compound  symmetry  system  functional  remark  result  observed
NaHoCd₂O₄  Cmmm  -  an optimally tuned hybrid  4f levels left out  calculated bandgap energy 2.36 eV  -
LaIrRhPt₃  Imma  -  HSE06  -  calculated bandgap energy 0.00 eV  -
scheelite-type ZrGeO₄(001)/tetragonal AgYTe₂(100) heterojunction, coincidence cell 2  -  -  r²SCAN+rVV10 with HSE06 band edges  -  valence-band edge of the film above that of the substrate -2.97 eV; conduction-band edge of the film above that of the substrate 1.42 eV  -
glassy indium gallium germanium oxide (Ga/(In+Ga+Ge) = 0.3, Ge/(In+Ga+Ge) = 0.11)  -  -  r²SCAN+rVV10  a learned potential made the glass  material density 6.17 g/cc  -
amorphous In17Se83  -  -  r²SCAN+rVV10  a learned potential made the glass  constant-volume specific heat (harmonic approximation, 500 K) 0.289 J/g·K; constant-volume specific heat (harmonic approximation, 600 K) 0.290 J/g·K  -
glassy HfSiO₄  -  copper interstitial defect (Cuᵢ), site-averaged  HSE06  this method missed its lab check; a learned potential made the glass  vertical CTL (+2 → +1) vs. VBM 2.97 eV; vertical (Franck–Condon) +2 → +1 transition level below the CBM 2.97 eV; vertical CTL (0 → +1) vs. VBM 2.51 eV; vertical (Franck–Condon) 0 → +1 transition level below the CBM 3.43 eV; vertical CTL (0 → -1) vs. VBM 5.54 eV; vertical (Franck–Condon) 0 → -1 transition level below the CBM 0.40 eV  -
Cs₂Cu₂SeS  Amm2  -  r²SCAN+rVV10 shifted to the HSE06 gap  -  calculated optical absorption onset relative to Eg 0.00 eV; optical absorption edge at 10 μm⁻¹ (direct transitions only) 2.89 eV; direct contribution to the absorption coefficient at 589 nm 0.00 per μm; limiting efficiency of a 0.5-micrometre-thick solar cell based on the direct absorption spectrum 10.3 %  -
Zr₂NiRu  Pmc2₁  -  PBEsol  -  volume 16.8 Å³/atom  -
AuAsS  Pca2₁  selenium dopant on a sulfur site (Se_S), defect formation energy minimized over growth conditions  r²SCAN+rVV10 with HSE06 band edges  -  energy of defect formation with the Fermi level at the gap centre -0.01 eV  -
Ca₃TaN₃  Cmcm  -  r²SCAN shifted to the HSE06 gap  -  n(0) 3.04; ε_inf 9.23; Δn (long-wavelength limit) 1.638; birefringence at 589 nm 1.533; optical absorption edge at 1 μm⁻¹ (direct transitions only) 1.19 eV  -
Ca2Sc2Si2O  I4/mmm  -  r²SCAN  -  solar absorptance αs (opaque) 59 %; visible light transmission (VLT) through a 10 nm film 37 %; hyperbolic window width 0.00 eV; average imaginary part of the interband relative permittivity (800–2500 nm) 13  -
Rh  Fm3̄m  -  revPBE+D3  -  B0 292 GPa  bulk modulus = 264 GPa (fcc, ultrasound)
C₈H₄Br₆  C2/c  -  r²SCAN+rVV10  -  me* 3.00 m₀  -
MgSiAsP  Cc  missing silicon atom (V_Si), defect formation energy minimized over growth conditions  r²SCAN with HSE06 band edges  further charges may be stable  formation energy at the VBM for charge state -3 8.09 eV; formation energy at the VBM for charge state -4 10.15 eV  -
BaLa₂ZnO₅  I4/mcm  lead dopant on a barium site (Pb_Ba), 1-in-4 replacement  M06-HF  -  calculated maximum bandgap in the neighbourhood of the Fermi energy 11.61 eV; calculated electronic gap between occupied and empty levels 11.61 eV  BaLa2ZnO5 (I4/mcm): optical gap = 4.7 eV (roughly, from a Tauc plot for an indirect gap, at an unstated temperature, by diffuse reflectance, on a powder)
TbAl₂  Fd3̄m  -  r²SCAN  -  Al–Al nearest-neighbor distance 2.78 Å; closest Tb–Al contact distance 3.26 Å  -